Experiment gives unstrained BeO (P63mc) a volume of 6.90 Å³/atom (diffraction). Calculations on wurtzite BeO in P63mc (-1.2% uniaxial strain along [1-100]) with r2SCAN+rVV10 yield a volume per atom of 6.8 Å³ per atom.
Calculations on ordered Ba$_{0.5}$Sr$_{0.5}$NiZnGe$_{2}$ in C222, orthorhombic with PBEsol yield a volume per atom of 18.8 Å³ per atom.
In the lab, MnPt (P4/mmm) shows a volume of 13.79 Å³/atom (diffraction). With OFR2, we obtain for L10 MnPt a volume per atom of 14.2 Å³ per atom.
Calculations on MgNiCu2 in I4/mmm with r²SCAN yield a volume per atom of 12.5 Å³ per atom.
With PET-OMAD-S (machine-learned potential), we obtain for PbHgSe$_{2}$ in Pnma, orthorhombic a volume per atom of 27.0 Å³ per atom.
Calculations on Ni$_{2}$CuIn in Pmmn, orthorhombic with r²SCAN yield a volume per atom of 12.9 Å³ per atom.
With SOGGA, we obtain for Sc$_{4}$Au$_{3}$In in R-3m, rhombohedral ((10-10)-plane biaxial strain: +2%) a volume per atom of 19.8 Å³ per atom.
With r²SCAN, we obtain for HfPdCu in P4/nmm, tetragonal a volume per atom of 16.0 Å³ per atom.
Calculations on CuFeF6 in R-3 with r2SCAN+U yield a volume per atom of 11.9 Å³ per atom.
Calculations on Y$_{8}$Al in I4/mmm, tetragonal with r²SCAN yield a volume per atom of 31.1 Å³ per atom.
With r²SCAN, we obtain for Cu$_{2}$Ge$_{2}$Te$_{3}$ in R-3m, rhombohedral a volume per atom of 23.4 Å³ per atom.
With r2SCAN+rVV10, we obtain for RuInGa2 in P42/mnm a volume per atom of 18.7 Å³ per atom.
Calculations on Al$_{3}$P$_{2}$As in C2/m, monoclinic (atomic ordering with C2/m symmetry) with r²SCAN yield a volume per atom of 16.7 Å³ per atom.
With PBEsol, we obtain for V2CoGa in Immm a volume per atom of 12.3 Å³ per atom.
Calculations on Hg$_{2}$TlBr in Cmcm, orthorhombic with r2SCAN+rVV10 yield a volume per atom of 29.7 Å³ per atom.
Calculations on Fe$_{2}$Ga$_{3}$ in P-3m1, trigonal with r²SCAN yield a volume per atom of 14.7 Å³ per atom.